Simulation summary

M05-2X gives tetragonal InNbO3 in P4mm, No. 99 a calculated min. direct gap of 4.650 eV.
M05-2X gives MgSe in P4/nmm a calculated min. direct gap of 5.411 eV. When MgSe (zinc blende, F-43m) is measured, the band gap is 4.05 eV (300 K).
DD-r²SCANH predicts that gamma-Si3N4 in Fd-3m (+4.5% uniaxial strain along [111], other dimensions held) has a calculated min. direct gap of 4.896 eV. In experiments on unstrained Si3N4 (cubic spinel, Fd-3m), the band gap is 4.8 eV (powder, soft X-ray absorption and emission spectroscopy).
DFT-HSE06 gives tetragonal YScTa2O8 in I-4, No. 82 (in the unit cell of YLuTa2O8) a calculated min. direct gap of 5.715 eV.
evGW0@r²SCAN gives triclinic Cu2BiAlOSe3 in P1, No. 1 a calculated min. direct gap of 1.199 eV.
DSH gives orthorhombic RbIO3 in Pmn21, No. 31 (in the unit cell of CsIO3) a calculated min. direct gap of 5.311 eV and a median of the energy distribution of optical transitions of 10.08 eV. As measured, unstrained RbIO3 (R3m) has a band gap of 4.0 eV (powder).
DD-RSH-CAM predicts that triclinic Mg2Zn3CdS2Se4 in P1, No. 1 (-4.5% equibiaxial strain in (100)) has a calculated min. direct gap of 3.379 eV.
GLLB-SC gives chalcopyrite AgAlSe2 (at 1 gigapascals) a calculated min. direct gap of 2.620 eV. In experiments on AgAlSe2 (I-42d) at ambient pressure, the band gap is 2.55 eV.